Simulation summary

Q: What does PBEsol+DMFT give for Sr₂Rh₃Mg in #166?
A: The linear specific heat coefficient γ is 7.818 mJ/(mol K²).

Task: estimate the r2SCAN+rVV10 result for Ca₂As₂Te in #139.
Answer: energy above the hull (EAH) 110 meV per atom, cohesive energy Ec 3.81 eV atom⁻¹, N(EF) 0.27 per eV per atom, γ_band 3.20 mJ/(mol K²), ρ 4.69 g cm⁻³ and formation energy E_f calculated with spin–orbit coupling (SOC) -1.191 eV atom⁻¹

Task: estimate the r2SCAN+U, harmonic, at constant volume result for AlVO₄ (aluminum vanadate) in #2 (element: V).
Answer: harmonic isochoric heat capacity at 298 K from r2SCAN with a Hubbard U correction 101.4 J/(mol K)

Task: estimate the r2SCAN+U result for ZnNi9O10 in P-1.
Answer: constant-volume heat capacity (Cv, 50 K) 34 J/(mol K), constant-volume heat capacity (Cv, 100 K) 148 J/(mol K), constant-volume heat capacity (Cv, 200 K) 326 J/(mol K), constant-volume heat capacity (Cv, 298 K) 404 J/(mol K), constant-volume heat capacity (Cv, 600 K) 472 J/(mol K) and constant-volume heat capacity (Cv, 1000 K) 488 J/(mol K)

Q: What does DFT-r2SCAN give for Zn₂AlCr₃S₈ in #166?
A: The vibrational entropy S_vib at T = 50 K is 17 J/(mol K), the vibrational entropy S_vib at T = 100 K is 77 J/(mol K), the vibrational entropy S_vib at T = 200 K is 220 J/(mol K), the vibrational entropy S_vib at T = 298 K is 333 J/(mol K), the vibrational entropy S_vib at T = 600 K is 560 J/(mol K) and the vibrational entropy S_vib at T = 1000 K is 735 J/(mol K).

Q: What does DFT-r2SCAN give for MgZrRuRh in #216?
A: The energy above the hull (EAH) is 50 meV per atom, the cohesive energy Ec is 5.38 eV atom⁻¹, the N(EF) is 0.59 per eV per atom, the γ_band is 5.56 mJ/(mol K²) and the ρ is 8.26 g cm⁻³.

Task: estimate the PBEsol+DMFT result for TiMoS₂Te₂ in #187.
Answer: linear specific heat coefficient γ 11.100 mJ/(mol K²)

Q: What does r2SCAN+rVV10, harmonic, at constant volume give for SnMo2O8 in C2/m?
A: The harmonic heat capacity CV at 298 K (r2SCAN) is 200 J/(mol K).

Task: estimate the r2SCAN, quasi-harmonic to first order, at constant pressure, with the electrons' part, if any result for Y4Ir3Ge in Pmm2.
Answer: r2SCAN-calculated heat capacity Cp at 300 K 200.0 J/(mol K)

Task: estimate the PET-OMAD-S (machine-learned potential) result for Pt₂CuAl in #123.
Answer: lowest ω_opt(Γ) (< 0 if imaginary) 98.18 cm^-1, mean linear expansion coefficient α at 300 K 9.914 ppm/K, overall Grueneisen parameter (T = 300 K) 2.060, molar heat capacity at constant pressure and 300 K 95.56 J/(mol K) and entropy at 298.15 K 136.68 J/(mol K)

Q: What does PBEsol+DMFT give for Ti2MoMn3 in P4/mmm?
A: The linear specific heat coefficient γ is 22.200 mJ/(mol K²).

Task: estimate the r2SCAN+rVV10 result for amorphous Hf₀.₅La₀.₃₉Si₀.₁₁O₀.₇₇₅N₀.₆₈₇ (remark: a learned potential made the glass).
Answer: vibrational entropy at 300 K 2.69 k_B per atom and vibrational zero-point energy 64.7 meV per atom

Task: estimate the PBEsol+DMFT result for the (110) surface of Mo3Cr in P4/mmm (8.7 Å film).
Answer: linear specific heat coefficient γ 12.860 mJ/(mol K²)

Q: What does DFT-r2SCAN give for Al₄GeO₈ in #12?
A: The constant-volume heat capacity (Cv, 50 K) is 9 J/(mol K), the constant-volume heat capacity (Cv, 100 K) is 48 J/(mol K), the constant-volume heat capacity (Cv, 200 K) is 144 J/(mol K), the constant-volume heat capacity (Cv, 298 K) is 208 J/(mol K), the constant-volume heat capacity (Cv, 600 K) is 285 J/(mol K) and the constant-volume heat capacity (Cv, 1000 K) is 309 J/(mol K).

Task: estimate the DFT-r2SCAN result for YPdPt₂ in #123.
Answer: energy above the hull (EAH) 0.0 meV per atom, cohesive energy Ec 5.91 eV atom⁻¹, N(EF) 0.61 per eV per atom, γ_band 5.72 mJ/(mol K²), ρ 14.14 g cm⁻³ and formation energy E_f calculated with spin–orbit coupling (SOC) -0.977 eV atom⁻¹

Experiment gives PtTe (R-3m) a Sommerfeld coefficient of 3 mJ/(mol K²) (from 0.63 to 2.3 K, from the heat capacity, on a single crystal).
Task: estimate the r2SCAN+rVV10 result for PtTe in P42/mmc.
Answer: energy above the hull (EAH) 116 meV per atom, cohesive energy Ec 4.56 eV atom⁻¹, N(EF) 0.09 per eV per atom, γ_band 0.44 mJ/(mol K²), ρ 10.24 g cm⁻³ and formation energy E_f calculated with spin–orbit coupling (SOC) -0.200 eV atom⁻¹

Q: What does PBEsol+DMFT give for a (100)-oriented slab of TiAu (thickness ~14 Å, Cu replacing the outermost Au atoms)?
A: The linear specific heat coefficient γ is 13.306 mJ/(mol K²).

Q: What does r2SCAN+rVV10 give for LaHfSb in I4/mmm?
A: The energy above the hull (EAH) is 171 meV per atom, the cohesive energy Ec is 5.41 eV atom⁻¹, the N(EF) is 0.76 per eV per atom, the γ_band is 5.34 mJ/(mol K²), the ρ is 8.82 g cm⁻³ and the formation energy E_f calculated with spin–orbit coupling (SOC) is -0.842 eV atom⁻¹.

Task: estimate the DFT-r2SCAN result for BaCu₂Ga in #166.
Answer: energy above the hull (EAH) 5 meV per atom, cohesive energy Ec 3.42 eV atom⁻¹, N(EF) 0.45 per eV per atom, γ_band 4.20 mJ/(mol K²) and ρ 6.17 g cm⁻³

Task: estimate the DFT-r2SCAN result for lithium sodalite (Li₄Al₃Si₃O₁₂Cl).
Answer: vibrational entropy S_vib at T = 50 K 16 J/(mol K), vibrational entropy S_vib at T = 100 K 71 J/(mol K), vibrational entropy S_vib at T = 200 K 212 J/(mol K), vibrational entropy S_vib at T = 298 K 343 J/(mol K), vibrational entropy S_vib at T = 600 K 653 J/(mol K) and vibrational entropy S_vib at T = 1000 K 922 J/(mol K)

Task: estimate the DFT-r2SCAN result for SrNi₂Si₃ in #63.
Answer: energy above the hull (EAH) 47 meV per atom, cohesive energy Ec 4.68 eV atom⁻¹, N(EF) 0.20 per eV per atom, γ_band 2.82 mJ/(mol K²) and ρ 5.25 g cm⁻³

Task: estimate the r2SCAN+rVV10 result for ordered BaSe₀.₇₅S₀.₂₅ in #166.
Answer: constant-volume heat capacity (Cv, 50 K) 25.2 J/(mol K), constant-volume heat capacity (Cv, 100 K) 40.6 J/(mol K), constant-volume heat capacity (Cv, 200 K) 47.2 J/(mol K), constant-volume heat capacity (Cv, 298 K) 48.6 J/(mol K), constant-volume heat capacity (Cv, 600 K) 49.6 J/(mol K) and constant-volume heat capacity (Cv, 1000 K) 49.8 J/(mol K)

Task: estimate the DFT-r2SCAN result for La2Ir3PdAl4 in P-4m2.
Answer: energy above the hull (EAH) 9 meV per atom, cohesive energy Ec 5.71 eV atom⁻¹, N(EF) 0.61 per eV per atom, γ_band 14.3 mJ/(mol K²), ρ 9.34 g cm⁻³ and formation energy E_f calculated with spin–orbit coupling (SOC) -0.930 eV atom⁻¹

Task: estimate the DFT-r2SCAN result for Nb₂Ni₉Au in #123.
Answer: energy above the hull (EAH) 53 meV per atom, cohesive energy Ec 5.00 eV atom⁻¹, N(EF) 0.27 per eV per atom, γ_band 7.6 mJ/(mol K²), ρ 10.41 g cm⁻³ and formation energy E_f calculated with spin–orbit coupling (SOC) -0.159 eV atom⁻¹